DFT results

HSE06 gives Cr2UVO8 in Cmmm a largest magnitude of the magnetisation integrated over one Cr-centred atomic sphere of 2.44 μ_B, a largest magnitude of the magnetisation integrated over one V-centred atomic sphere of 0.86 μ_B and a largest magnitude of the magnetisation integrated over one U-centred atomic sphere of 0.13 μ_B.
HSE06 gives Mg2MnF6 in P-31m a largest magnitude of the magnetisation integrated over one Mn-centred atomic sphere of 4.33 μ_B.
HSE06 predicts that NaCr2MoF8 in C2/m, No. 12 has a largest magnitude of the magnetisation integrated over one Cr-centred atomic sphere of 3.08 μ_B and a largest magnitude of the magnetisation integrated over one Mo-centred atomic sphere of 1.77 μ_B.
HSE06 predicts that FeMoO4 in P2_1/c, No. 14 has a largest magnitude of the magnetisation integrated over one Fe-centred atomic sphere of 3.42 μ_B.
HSE06 predicts that Sm2Co(SO4)2(TeO3)2 in P-1 (remark: 4f moments left out) has a largest magnitude of the magnetisation integrated over one Co-centred atomic sphere of 2.63 μ_B.
HSE06 gives Fe-langasite Sr3Fe3TaSi2O14 a largest magnitude of the magnetisation integrated over one Fe-centred atomic sphere of 3.87 μ_B and a largest magnitude of the magnetisation integrated over one O-centred atomic sphere of 0.16 μ_B.
HSE06 gives KLiSbBr6 in P312, No. 149 a largest magnitude of the magnetisation integrated over one Sb-centred atomic sphere of 0.16 μ_B and a largest magnitude of the magnetisation integrated over one Br-centred atomic sphere of 0.10 μ_B.
HSE06 predicts that Ca11Re4O24 in I4_1, No. 80 has a largest magnitude of the magnetisation integrated over one Re-centred atomic sphere of 0.40 μ_B.
HSE06 gives RbCuF5 in P4/mmm, No. 123 a largest magnitude of the magnetisation integrated over one Cu-centred atomic sphere of 0.58 μ_B.
HSE06 gives CuZnMo2O8 in P1, No. 1 a largest magnitude of the magnetisation integrated over one Cu-centred atomic sphere of 0.79 μ_B.
HSE06 predicts that Mg3Fe2O7 in Cmc2_1, No. 36 has a largest magnitude of the magnetisation integrated over one Fe-centred atomic sphere of 3.31 μ_B.
HSE06 gives NaTi2Cl6 in C2/m, No. 12 a largest magnitude of the magnetisation integrated over one Ti-centred atomic sphere of 1.18 μ_B.
HSE06 gives Ag6MgMo10O33 in P1, No. 1 a largest magnitude of the magnetisation integrated over one Mo-centred atomic sphere of 0.40 μ_B.
HSE06 predicts that KCuAsO4 in I-4, No. 82 has a largest magnitude of the magnetisation integrated over one Cu-centred atomic sphere of 0.78 μ_B.
HSE06 gives CuCoO3 in R-3 a largest magnitude of the magnetisation integrated over one Cu-centred atomic sphere of 1.05 μ_B.
HSE06 predicts that La2Mn3Sb3O14 in C2/m, No. 12 has a largest magnitude of the magnetisation integrated over one Mn-centred atomic sphere of 4.26 μ_B.
HSE06 gives InV(PO4)2 in C2/m, No. 12 a largest magnitude of the magnetisation integrated over one V-centred atomic sphere of 1.53 μ_B.
HSE06 gives AgCoF4 in P-1 a largest magnitude of the magnetisation integrated over one Co-centred atomic sphere of 3.07 μ_B and a largest magnitude of the magnetisation integrated over one F-centred atomic sphere of 0.19 μ_B.
HSE06 predicts that K3CeCu2Cl9 in C2/m, No. 12 has a largest magnitude of the magnetisation integrated over one Ce-centred atomic sphere of 0.98 μ_B and a largest magnitude of the magnetisation integrated over one Cu-centred atomic sphere of 0.36 μ_B.
HSE06 predicts that C14H34CuN4O18S2 in P-1, No. 2 has a largest magnitude of the magnetisation integrated over one Cu-centred atomic sphere of 0.80 μ_B.
HSE06 gives Rb2NaCdF6 in Fm-3m, No. 225 a largest magnitude of the magnetisation integrated over one Cd-centred atomic sphere of 0.23 μ_B and a largest magnitude of the magnetisation integrated over one F-centred atomic sphere of 0.20 μ_B.
HSE06 predicts that Mg7TiH16 in Fm-3m, No. 225 has a largest magnitude of the magnetisation integrated over one Ti-centred atomic sphere of 0.87 μ_B.
HSE06 gives Cu3Mo2O8(OH)2 in P-1 a largest magnitude of the magnetisation integrated over one Cu-centred atomic sphere of 0.78 μ_B.
HSE06 predicts that Ni2Mo3O8 in P6_3mc, No. 186 has a largest magnitude of the magnetisation integrated over one Ni-centred atomic sphere of 1.71 μ_B. Experimentally, it has an ordered moment of 1.1 μB (hexagonal, polar honeycomb M2Mo3O8 type, single crystal, for Ni, 2 K, single-crystal neutron diffraction).
HSE06 gives Ti5TaO12 in C2/m, No. 12 a largest magnitude of the magnetisation integrated over one Ti-centred atomic sphere of 0.33 μ_B.
HSE06 predicts that Cs2BiF6 in Fm-3m, No. 225 has a largest magnitude of the magnetisation integrated over one Bi-centred atomic sphere of 0.14 μ_B and a largest magnitude of the magnetisation integrated over one F-centred atomic sphere of 0.13 μ_B.
HSE06 gives Hf2SnF11 in Ibam a largest magnitude of the magnetisation integrated over one Sn-centred atomic sphere of 0.28 μ_B.
HSE06 gives VO2 in C2/m, No. 12 a largest magnitude of the magnetisation integrated over one V-centred atomic sphere of 0.83 μ_B.
HSE06 gives K3HgF6 in P2_1/c, No. 14 a largest magnitude of the magnetisation integrated over one Hg-centred atomic sphere of 0.37 μ_B and a largest magnitude of the magnetisation integrated over one F-centred atomic sphere of 0.17 μ_B.
HSE06 gives CuFeI4 in I-4, No. 82 a largest magnitude of the magnetisation integrated over one Fe-centred atomic sphere of 3.87 μ_B and a largest magnitude of the magnetisation integrated over one I-centred atomic sphere of 0.11 μ_B.
HSE06 gives Ba3BiO6 in P2_1/c, No. 14 a largest magnitude of the magnetisation integrated over one O-centred atomic sphere of 0.26 μ_B.
HSE06 predicts that Li2W(PO4)2 in P21/c has a largest magnitude of the magnetisation integrated over one W-centred atomic sphere of 0.98 μ_B.